crystal & symmetry & case & functional & remark & result & expt. \\
\hline
RuSi & Pnma & - & PBEsol & without LO-TO splitting & highest-frequency Γ mode without LO–TO splitting 435 cm⁻¹ & - \\
monoclinic tin(II) bromide (SnBr2) & C2/m & -1.5% strain applied along the [100] axis & DD-PBE0+SOC & - & theoretical minimum vertical band gap 2.915 eV & unstrained SnBr2 (Pnma): band gap 3.4 eV (powder, 300 K, diffuse reflectance) \\
monoclinic rubidium ditungstate (Rb2W2O7) & P2_1/c & - & r²SCANh & - & theoretical band gap 3.8 eV & - \\
rhombohedral PtSc6O12 & R-3 & - & HSE06 & - & electronic part of the relative permittivity (ε_el) 8.01; refractive index (RI) 2.83; double refraction 0.137; R (below E_g) 0.228; α_e 36.0 Å³ per formula unit & - \\
brannerite-type zinc metavanadate & - & - & r²SCAN shifted to the HSE06 gap & - & long-wavelength limit of the optical refractive index n_∞ 2.30; electronic part of the relative permittivity (ε_el) 5.31; index of refraction at 589 nm 2.41; static electronic birefringence 0.223; 589 nm birefringence 0.257; ν_d 17 & - \\
monoclinic hafnium tetraiodide (HfI4) & C2/c & Hf_i defect & r²SCAN+rVV10 with HSE06 band edges & further charges may be stable & emission bandwidth at 300 K for hole capture by a center of charge +1 0.47 eV & - \\
monoclinic Ni2UO2(PO4)2 & C2/m & - & r²SCAN+U shifted to the HSE06 gap & - & direct-transition absorption onset at α = 1 × 10⁴ cm⁻¹ 3.63 eV; theoretical blueshift of the absorption onset from the bandgap 0.28 eV; direct-transition absorption onset at α = 10 × 10⁴ cm⁻¹ 4.29 eV; direct optical absorption coefficient α at λ = 589 nm 0.00 per μm; ideal PCE at 0.5 μm absorber thickness (direct transitions only) 0.7 % & - \\
orthorhombic Zr6Co5Cu & Immm & - & r²SCAN+SOC & - & magnetocrystalline anisotropy coefficient 0.015 MJ/m³; magnetic anisotropy energy (MAE) 0.0037 meV per magnetic atom; spin-only saturation magnetization μ₀M_s 0.25 T & - \\
cubic MgIrRhAl & F-43m & - & r2SCAN & - & electrical resistivity at 300 K 2 micro-ohm cm & - \\
orthorhombic ZrPtGe(100) on tetragonal HfO2(001) & - & - & r²SCAN+rVV10 & this method failed a lab check: work of separation & work of separation (WoS) 2.40 J m-2 & - \\
tetragonal BaRu2BP & I4mm & - & r2SCAN & - & reflectivity (450 nm) 39 %; reflectivity (550 nm) 37 %; reflectivity (633 nm) 39 %; reflectivity (650 nm) 39 % & - \\
monoclinic Mg8PtGe2 & C2/m & - & r2SCAN & - & D(E_F) with spin-orbit interaction 0.21 per eV per atom & - \\
orthorhombic strontium bismuth niobate (SrBi2Nb2O9) & Cmc2_1 & v_Bi defect, in the growth limit that most favours this defect & r²SCAN with HSE06 band edges & - & formation energy in the +3 charge state with the Fermi level at the valence band maximum 1.74 eV; formation energy in the +2 charge state with the Fermi level at the valence band maximum 1.77 eV; formation energy in the +1 charge state with the Fermi level at the valence band maximum 3.06 eV; formation energy in the 0 charge state with the Fermi level at the valence band maximum 5.11 eV; formation energy in the -3 charge state with the Fermi level at the valence band maximum 8.49 eV & - \\
triclinic C24H16Au2N8Pt & P-1 & - & HSE06 & - & theoretical E_g^dir 2.68 eV; theoretical E_gap with SO coupling 2.48 eV; theoretical direct band gap with SOC 2.56 eV & - \\
CaPbTe2 & R-3m & - & PET-OMat-S (machine-learned potential) & - & incompressibility 37 GPa & - \\
Sr2LaNbO6 & P21/c & - & r2SCAN & - & incompressibility 132 GPa & - \\